Calculated properties

Compound	Space group	Case	Theory	Remark	Volume [Å³/atom]	expt.
LiMgSbO₄	C2/m, No. 12	-	DFT-r2SCAN	-	10.4	-
AuNbS2	P-6m2	-	DFT-r2SCAN	-	18.8	-
KYS₂	R3̄m, No. 166	-	DFT-PBE	-	26.2	volume 25.54 Å³/atom (293 K, diffraction)
NaTaAs₂	R3̄m, No. 166	-	DFT-PBEsol	doubtful: it relaxed to a cell whose proportions differ from the given one's by over 8%	20.3	-
La2Ir3Ge	R-3m	-	DFT-r2SCAN	-	19.1	-
Al4AsP3	Cm	-	PET-OMat-S (machine-learned potential)	-	21.5	-
Ac₂HfO₅	Pnma, No. 62	-	DFT-r2SCAN	-	14.4	-
TlLaGeS₄	P2₁, No. 4	-	DFT-r2SCAN	-	27.0	-
KCaF₃	R3c, No. 161	-	PBE0	-	17.1	-
NaAgBa₂O₄	P4/mmm, No. 123	-	DFT-r2SCAN	-	16.7	-
Bi₃ScO₃F₆	R3̄, No. 148	-	DFT-r2SCAN	-	15.7	-
cubic BAs	-	(001) biaxial strain, ε = +1.5%	DFT (LDA)	-	13.5	unstrained BAs (F-43m): volume 13.63 Å³/atom (diffraction)
rhombohedral Sb	R-3m	-1% biaxial strain in the (10-10) plane	DFT-r2SCAN	-	31.2	unstrained Sb (R-3m): volume 30.14 Å³/atom (diffraction)
NaBeP	P6₃/mmc, No. 194	-	LAK	-	16.9	-
LiGa	Fd-3m	-2% biaxial strain in the (001) plane	DFT-PBE	-	15.3	unstrained LiGa (Fd-3m): volume 14.67 Å³/atom (diffraction)
BaNb2O6	C2/m	-	r2SCAN+rVV10	-	14.4	BaNb2O6 (P21/c): volume 13.86 Å³/atom (diffraction)